Computed values

We ran r2SCAN+rVV10 with HSE06 band edges on Te_Se in orthorhombic HgCd2Te2Se in Cmc21, orthorhombic (in the growth that favours it most) and found that its formation energy with Fermi level at valence band top (charge 0) is -0.09 eV.
We ran r2SCAN meta-GGA on MgRuGe2O6 in C2/m and found that its elastic Debye temperature is 505.6 K.
When Ca2MgRhO6 in C2/m is calculated with r2SCAN shifted to the HSE06 gap, the calculated onset above band gap is 0.13 eV, the onset of direct absorption at 10 per μm is 1.66 eV, the direct absorption at 589 nm is 58 per μm and the efficiency of an ideal solar cell 0.5 μm thick by direct absorption is 30.0 %.
We ran r2SCAN meta-GGA on orthorhombic HfNb2Mo in Immm, orthorhombic and found that its elastic constant (C44) is 80.4 GPa, its elastic constant (C55) is 69.3 GPa and its elastic constant (C66) is 27.8 GPa.
When tetragonal Ba3Cu2O4F2 in I4/mmm, tetragonal is calculated with r2SCAN+U, the volume is 15.7 Å³/atom.
We ran r2SCAN+rVV10 on KLiNpCl6 in P-31c and found that its electron density of states mass is 22 m_e, its effective density of conduction states at 300 K is 2.6e+21 per cm³, its distance to the next conduction band of its spin is 0.00 eV, its distance to the conduction bottom of the other spin is 0.49 eV, its hole density of states mass is 18 m_e and its effective density of valence states at 300 K is 1.9e+21 per cm³.
We ran mBEEF on Ti3InB in Pm-3m and found that its volume is 16.0 Å³/atom.
We ran optB88-vdW on spinel CdIn2O4 in Fd-3m and found that its calculated least direct gap is 1.02 eV.
When C14 TiFe2 is calculated with r2SCAN meta-GGA (remark: metallic, and in good metals electrons carry most of the heat), the bulk over shear modulus is 1.68, the longitudinal sound speed is 6.28 km/s, the transverse sound speed is 3.62 km/s, the mean sound speed is 4.01 km/s, the Debye temperature is 505 K and the minimum lattice thermal conductivity is 1.3 W/(m K).
We ran r2SCAN meta-GGA on Ti4SiPN2 in P-6m2 and found that its absorption of a small sphere in water (400 to 700 nm) is 14 μm²/μm³ and its absorption of a small sphere in water (700 to 1350 nm) is 4.5 μm²/μm³.
When K2PdP2 in Cmcm (at 300 K) is calculated with r2SCAN+rVV10, the median free path (heat carriers) is 11 nm, the median speed (heat carriers) is 2.1 km/s and the median lifetime (heat carriers) is 5.3 ps.
We ran GGA-PBEsol on HfSn3S7Se in R3m (-1.6% biaxial strain in the (0001) plane) and found that its volume is 22.8 Å³/atom.
We ran r2SCAN meta-GGA on monoclinic DyNbO4 (dysprosium niobate) in C2/c, monoclinic and found that its rms displacement along one axis at 298 K (Dy) is 0.064 Å, its rms displacement along one axis at 298 K (Nb) is 0.062 Å and its rms displacement along one axis at 298 K (O) is 0.082 Å.
We ran r2SCAN+rVV10 on triclinic CsSnS3 in P-1, triclinic and found that its distance to the next valence band is 0.23 eV.
When monoclinic Na3WF7 in Cm, monoclinic is calculated with r2SCAN+U shifted to the HSE06 gap, the onset of direct absorption at 1 per μm is 7.05 eV, the calculated onset above band gap is 3.28 eV, the onset of direct absorption at 10 per μm is 7.70 eV, the direct absorption at 589 nm is 0.00 per μm and the efficiency of an ideal solar cell 0.5 μm thick by direct absorption is 0.0 %.
When monoclinic CuScSnSe3 in P21/m, monoclinic is calculated with r2SCAN meta-GGA, the field gradient Vzz (Cu) is 1.53 ×10²¹ V/m², the field gradient's asymmetry (Cu) is 0.29, the quadrupole coupling size (Cu) is 8.16 MHz, the highest NQR line (Cu) is 4.13 MHz, the field gradient Vzz (Sc) is -1.14 ×10²¹ V/m² and the field gradient's asymmetry (Sc) is 0.35.
When MnFe2Pt2Pd in P4/mmm (on the lattice of MnFe2Pt2Ni) is calculated with revTPSS, the density of states within about 0.2 eV of the Fermi level is 0.631 states/eV per atom, the spin polarisation near the Fermi level is -41.78 % and the largest spin moment on one atom is 3.623 μB.
As measured, BaSnS2 (monoclinic, P21/c) has a band gap of 2.4 eV. When monoclinic BaSnS2 in P21/m, monoclinic is calculated with HSE06 hybrid DFT, the calculated band gap is 1.32 eV.
We ran HSE06 hybrid DFT on orthorhombic YWN3 in Ama2, orthorhombic and found that its calculated least direct gap is 2.73 eV, its calculated band gap with spin-orbit coupling is 2.50 eV and its calculated least direct gap with spin-orbit coupling is 2.72 eV.
We ran r2SCAN+U on a learned potential's paths on F vacancy hopping in tavorite-type iron fluorosulfate in C2/c, monoclinic (ion charge: -1, path: the easiest that leads in all three directions) and found that its migration barrier in all three directions is 3.38 eV.
When monoclinic Y2IrO6(010) in P21/c, monoclinic (outermost layer O, subsurface O and Y, from the bulk band edges) is calculated with r2SCAN meta-GGA, the surface ionization energy is 6.16 eV.
When tetragonal Co4Al3Ge in P4/mmm, tetragonal (-3% biaxial strain in the (001) plane, other dimensions held) is calculated with optB86b-vdW, the net magnetic moment is 0.13 μB/atom.
We ran RPBE on cubic niobium monocarbide(100) (remark: on (100), O next to Nb, H to C) and found that its energy of H2O's fragments side by side in RPBE is 0.07 eV.
When BaGd2ZnO5 in Pnma is calculated with r2SCAN and HSE06, the strongest infrared line is 286 cm-1, the strongest infrared line's intensity is 1423 km/mol, the total infrared intensity is 6947 km/mol and the highest polar longitudinal frequency is 593 cm-1.
When Ba2YTaO6 (Fm-3m) is measured, the band gap is 4.6 eV (powder, diffuse reflectance). When Ba2YTaO6 in I4/m is calculated with BLYP, the calculated smallest direct gap is 3.594 eV.
When TlS2IO8 in C2/m is calculated with r2SCAN meta-GGA, the electrons per atom (filled shells, Tl 6s) is 2.0, the band centre from the valence band top (filled shells, Tl 6s) is -1.68 eV, the electrons per atom (filled shells, Tl 6p) is 0.4, the band centre from the valence band top (filled shells, Tl 6p) is -3.73 eV, the electrons per atom (filled shells, S 3p) is 1.2 and the band centre from the valence band top (filled shells, S 3p) is -6.16 eV.
When trigonal MgZn5S4Se2 in P3m1, trigonal (+1% biaxial strain in the (0001) plane) is calculated with GGA-PBEsol (remark: without LO-TO splitting), the highest zone-center phonon frequency is 382 cm-1.
When RbMgFe2Br8 in P1 is calculated with r2SCAN+U+rVV10 shifted to the HSE06 gap, the calculated onset above band gap is 0.92 eV, the onset of direct absorption at 10 per μm is 3.20 eV, the direct absorption at 589 nm is 0.00 per μm and the efficiency of an ideal solar cell 0.5 μm thick by direct absorption is 8.6 %.
We ran r2SCAN+rVV10 on CsKLi4Sb2 in Pmm2 and found that its electrons per atom (filled shells, Cs 5p) is 6.0, its band centre from the valence band top (filled shells, Cs 5p) is -9.47 eV, its electrons per atom (filled shells, K 3p) is 6.0, its band centre from the valence band top (filled shells, K 3p) is -15.18 eV, its electrons per atom (filled shells, Sb 5s) is 1.7 and its band centre from the valence band top (filled shells, Sb 5s) is -8.05 eV.
When V_O in monoclinic Ba2LaTaO6 in C2/m, monoclinic (site 8j at 0.04 0.27 0.31) is calculated with r2SCAN with HSE06 band edges (remark: further charges may be stable), the transition level above valence band (+2/+1) is 3.69 eV, the transition level below conduction band (+2/+1) is 1.41 eV, the transition level above valence band (+1/0) is 4.42 eV and the transition level below conduction band (+1/0) is 0.67 eV.
We ran HSE06 hybrid DFT on monoclinic Cs4IrS4 in C2/m, monoclinic (+3% uniaxial strain along [100]) (remark: not the ground state) and found that its calculated band gap is 0.87 eV.
We ran r2SCAN meta-GGA on orthorhombic Sc2CoNiIn4 in Amm2, orthorhombic and found that its states at the Fermi level per eV per atom of its element (Sc 3d) is 0.87, its states at the Fermi level per eV per atom of its element (Co 3d) is 1.19, its states at the Fermi level per eV per atom of its element (Ni 3d) is 0.41, its states at the Fermi level per eV per atom of its element (In 5s) is 0.030 and its states at the Fermi level per eV per atom of its element (In 5p) is 0.32.